Calculated properties

Task: estimate the r²SCAN result for Co3GeSe5 (space group P2/m).
Answer: G 72 GPa and E 179 GPa

Q: What does r2SCAN+rVV10 give for LiEu2Al (space group No. 123)?
A: The G is 18 GPa and the E is 44 GPa.

Q: What does r²SCAN give for Y4Se7 (space group P-42m)?
A: The G is 40.8 GPa, the E is 104 GPa, the Poisson ratio is 0.27, the crystal density is 5.68 g/cm^3, the B is 75.8 GPa and the universal anisotropy index A^U is 0.04.

Q: What does r²SCAN give for YNi2Ga (space group No. 194)?
A: The G is 46.0 GPa, the E is 120 GPa, the Poisson ratio is 0.30, the crystal density is 7.02 g/cm^3, the B is 96.8 GPa and the universal anisotropy index A^U is 0.45.

Q: What does r²SCAN give for Ba2Ag2Te3 (space group No. 12)?
A: The G is 16 GPa and the E is 41 GPa.

Task: estimate the r2SCAN+rVV10 result for CaYAgTe3 (space group Pnma).
Answer: G 19.5 GPa, E 50.6 GPa, Poisson ratio 0.29, crystal density 5.80 g/cm^3, B 40.5 GPa and universal anisotropy index A^U 0.84

Task: estimate the r2SCAN+rVV10 result for MgTe9 (space group C2).
Answer: G 15 GPa and E 38 GPa

Q: What does r2SCAN+rVV10 give for Rb3Sr2TaO6 (space group No. 12)?
A: The G is 43 GPa and the E is 108 GPa.

Task: estimate the r²SCAN result for La2MgZn6 (space group P-3m1).
Answer: G 12.7 GPa, E 35.6 GPa, Poisson ratio 0.40, crystal density 6.23 g/cm^3, B 59.1 GPa and universal anisotropy index A^U 16

Q: What does r2SCAN+rVV10 give for C14H12N2O6Zn (space group No. 15)?
A: The G is 9.9 GPa, the E is 26.7 GPa, the Poisson ratio is 0.35, the crystal density is 1.91 g/cm^3, the B is 28.4 GPa and the universal anisotropy index A^U is 3.7.

Measurements on Mo3Al2C (P4132) find a bulk modulus of 208.3 GPa (293 K, synchrotron powder XRD in a diamond anvil cell).
Q: What does r²SCAN give for β-Mn-type Mo3Al2C?
A: The G is 90.5 GPa, the E is 240 GPa, the Poisson ratio is 0.33, the crystal density is 7.30 g/cm^3, the B is 232 GPa and the universal anisotropy index A^U is 0.44.

Q: What does r²SCAN give for Mg14ZrSn (space group No. 38)?
A: The G is 21.2 GPa, the E is 55.1 GPa, the Poisson ratio is 0.30, the crystal density is 2.55 g/cm^3, the B is 45.7 GPa and the universal anisotropy index A^U is 0.51.